DFT (r2SCAN) gives AgRhF7 (Pnma) an energy separation to the next valence band of the same spin of 0.03 eV.

the study of a defect (r2SCAN, against HSE06's band edges) gives Sc on Ge's site in Cd2Ge2AsP3 (C2) a formation energy of the defect with the Fermi level at mid-gap, under growth conditions that favour it of 1.70 eV and a defect formation energy E_f (most stable site, EF at mid-gap, growth conditions favoring the defect) of 1.70 eV.

r2SCAN+SOC gives K3TiBr7 (Cm) a SOC-induced valence-band spin splitting of 1 meV and a conduction-band spin splitting Δc of 0.00 meV.

DFT (r2SCAN) gives YMnAlS4 (Imma) a gravimetric heat capacity at constant volume (298 K) of 0.526 J/(g K).

a hydrogen-like model (on r2SCAN's band mass) gives interstitial Mg in orthorhombic CaTiO3 (Pnma) (remark: a hydrogen-like estimate) a donor transition level below the conduction band minimum of 0.00 eV and a deepest defect level measured from the nearest band edge of 0.00 eV.

DFT (r2SCAN) gives Cs2Zn2Si8O19 (C2) an E_above_hull of 9 meV per atom, a cohesive energy of 5.86 eV/atom and a mass per unit volume of 3.52 g cm⁻³.

DFT (r2SCAN) gives La2Ir4AuGe3 (P-4m2) a principal EFG component Vzz at the La site of 4.77 ×10²¹ V/m², a η of the EFG at La of 0.27, an abs(CQ) for La of 23.8 MHz and a highest nuclear quadrupole resonance frequency of lanthanum of 5.06 MHz.

r2SCAN+rVV10 gives ordered Sr0.5Ca0.5I2(100) (P2/c) a surface energy per unit area of 0.3 J m-2.

DFT-PBEsol predicts that LiInS2 (P3m1) has a volume of 20 Å³ per atom. In the lab, LiInS2 (Pna21) shows a volume of 22.43 Å³/atom (diffraction).

r2SCAN+SOC gives electron transport in In2SiTe (I-42d) (remark: The undoped crystal's own electrons and holes change the coefficient by 10 μV/K or more up to 10¹⁸ per cm³ at 900 K, and the second set's often at heavier doping and lower temperature too. Those values hang on the gap, and on giving electrons and holes the same relaxation time. r2SCAN usually makes a gap too narrow. HSE06 gives these bands a gap of 0.98 eV) a maximum PF/τ at 300 K of 12 ×10¹⁰ W/(m K² s), a maximum PF/τ at 600 K of 42 ×10¹⁰ W/(m K² s) and a maximum PF/τ at 900 K of 80 ×10¹⁰ W/(m K² s).

hybrid DFT (HSE06) gives CsNa3P4O12·4H2O (Imm2) an ε_inf of 2.16, an index of refraction (n) of 1.47, a refractive index anisotropy (Δn) of 0.017, a R (below Eg) of 0.036 and an electronic polarisability of 25.8 Å³ per formula unit.

DFT (r2SCAN) gives LiAgPtCl6 (P-31c) an E_above_hull of 17 meV per atom, a cohesive energy of 2.97 eV/atom, a mass per unit volume of 4.38 g cm⁻³ and a DFT+SOC formation energy of -0.985 eV/atom.